Computed values

DFT (r2SCAN) run on tetragonal Hf2Rh9Sn (P4/mmm) finished: permittivity at 633 nm (ε1) = -14, permittivity at 633 nm (ε2) = 23
r²SCAN+U+rVV10 run on monoclinic F8Sn2V (C2/m) finished: mean spins with what they induce (V) = 1 μB
PET-MAD-S 1.6 (machine-learned potential) run on monoclinic AlCuTi2 (P2_1/m), -1.2% uniaxial strain along [100] finished: volume = 15 Å³ per atom
a Pourbaix diagram (r²SCAN, with tabulated energies of ions and oxides) run on tetragonal BCu15Sb4Te20 (I-4), pH: 7 finished: driving force to decompose in water at pH 7 and 1.23 V = 2.89 eV per atom, share of its atoms other than O and H that dissolve or leave as gas at pH 7 and 1.23 V = 50 %, volume of the solids with oxygen that it turns into at pH 7 and 1.23 V, over its own = 0.5
DFT (r2SCAN) run on monoclinic AlCuGe2P4 (Pc) finished: density = 3.84 g/cm³, energy above competing phases = 13 meV/atom, cohesive energy = 3.88 eV/atom
r²SCAN+rVV10 run on C6H8I4N4Pb (C2/c) finished: energy of formation = -0.2 eV per atom
PBEsol+DMFT at 600 K with a fixed double counting run on hexagonal Al5Rh2 (P6_3/mmc) finished: magnetic ions' share of the states at the poorer edge of the gap by DMFT, taken as 0 if there is no gap or a wide band sets it = 0.00 %
DFT-PBEsol run on monoclinic CdPb2S4Sn (P2/m) finished: theoretical band gap = 0.0 eV
DFT (r2SCAN) run on V8Au (I4/mmm), -2% biaxial strain in the (001) plane finished: lowest optical phonon at the zone centre (negative if imaginary) = 127.6 cm⁻¹
hybrid DFT (HSE06) run on rhombohedral CuF6Rb (R-3m), on the lattice of RbAgF6 finished: mean electron mass = 3.86 electron masses
r²SCAN+U run on gamma-B4NiO7 finished: distance to the next valence band of its spin = 0.00 eV
r²SCAN+rVV10 with HSE06 band edges run on tetragonal ordered Ga0.5Al0.5Sb (P-4m2), silicon-for-aluminum substitution (Si_Al), in the growth that favours it most finished: formation energy with Fermi level at valence band top (charge +1) = 0.14 eV, formation energy with Fermi level at valence band top (charge 0) = 1.23 eV, formation energy with Fermi level at valence band top (charge -1) = 2.75 eV
DFT (r2SCAN) run on tetragonal Ba4In3Zn (P4/mmm) finished: interband ε2 (3 eV) = 3.7, interband ε2 (5 eV) = 3.4
DFT (r2SCAN) run on rhombohedral Ga2MgO4 (R3m) (remark: signs depend on the cell's orientation) finished: ions' part of the Pockels coefficient (r33) = -0.27 pm/V, ions' part of the Pockels coefficient (r22) = -0.32 pm/V, ions' part of the Pockels coefficient (r51) = 0.27 pm/V, ions' part of the Pockels coefficient (r13) = 0.04 pm/V
r²SCAN+rVV10 run on orthorhombic Au2BaGeS4 (I222) finished: density = 6.17 g/cm³, energy above competing phases = 16 meV/atom, cohesive energy = 4.14 eV/atom
DFT (r2SCAN) run on rhombohedral CTeY2 (R3m) finished: energy of formation = -1.0 eV per atom
DFT-PBEsol run on cubic CdCl6Cs2Sr (Fm-3m), -1.6% biaxial strain in the (110) plane finished: volume = 31 Å³ per atom
r²SCAN+rVV10 with HSE06 band edges run on Cmc21 K2Se3(100) on R-3m NaHoS2(0001), fit 2 (remark: 4f levels left out) finished: valence offset (film less substrate) = -0.896 eV, conduction offset (film less substrate) = -2.52 eV
r²SCAN with HSE06 band edges run on B-Nb2O5 (C2/c), F on O's site, site 8f at 0.11 0.45 0.97 (remark: further charges may be stable) finished: zero phonon line (hole capture at charge 0) = 3.61 eV, relaxation energy (hole capture at charge 0) = 0.57 eV, mean phonon energy (hole capture at charge 0) = 86 meV, lower bound on the Huang Rhys factor (hole capture at charge 0) = 6.6, classical barrier to nonradiative capture (hole capture at charge 0) = 4.02 eV, emission peak if radiative (hole capture at charge 0) = 3.03 eV
RPBE run on cubic InPd2Ti (Fm-3m) finished: net moment = 0.0 μB per atom
DFT (r2SCAN) run on trigonal Au2Sc3Zn (P-3m1) (remark: metallic, and in good metals electrons carry most of the heat) finished: bulk over shear modulus = 2.49, longitudinal sound speed = 4.30 km/s, transverse sound speed = 2.20 km/s, mean sound speed = 2.46 km/s, Debye temperature = 274 K, minimum lattice thermal conductivity = 0.68 W/(m K)
DFT (r2SCAN) run on monoclinic Fe2Ni8Rh (C2/m) (remark: metallic, and in good metals electrons carry most of the heat) finished: bulk over shear modulus = 2.20, longitudinal sound speed = 6.09 km/s, transverse sound speed = 3.24 km/s, mean sound speed = 3.62 km/s, Debye temperature = 483 K, minimum lattice thermal conductivity = 1.4 W/(m K)
DFT (r2SCAN) run on orthorhombic HfY5 (Cmmm) finished: magnetisation = 0.033 T, spin polarisation at Fermi level = -24 %
DFT (r2SCAN) run on Fe-B-Zr-Mo amorphous alloy (26 at.% B, 11 at.% Zr and 5 at.% Mo, balance Fe) (remark: a learned potential made the glass) finished: harmonic heat capacity (500 K) = 0.466 J/(g K), harmonic heat capacity (600 K) = 0.476 J/(g K)